Computed values

| compound | space group | case | experimental value | method | mean atomic volume [Å³ per atom] |
|---|---|---|---|---|---|
| Ba3Sc4O9 | R-3 | -3% biaxial strain in the (0001) plane | - | GGA-PBEsol | 13.5 |
| C2H10N2O5 | P21212 | +1.6% biaxial strain in the (100) plane | unstrained C2H10N2O5 (P21212): volume = 8.27 Å³/atom (diffraction) | SevenNet-0+D3(BJ) (machine-learned potential) | 8.2 |
| C16H18N4Na2O12V2 | P-1 | - | - | r2SCAN+rVV10 | 9.9 |
| K2CuF5 | P4/mmm | - | - | r²SCAN | 16.3 |
| K9NTe3 | Pm-3m | - | - | PBE0-1/3 | 36.8 |
| In2Ga2N3Sb | Pm | - | - | SOGGA11 | 17.1 |
| PoCl2 | P4/mmm | input space group Pmmm, No. 47 | PoCl2 (Pmmm): volume = 23.77 Å³/atom (diffraction) | GGA-PBEsol | 27.1 |
| In3Ga4P6As | R3m | biaxial ε∥ = -1.5%, (0001) plane | - | GGA-PBEsol | 22.2 |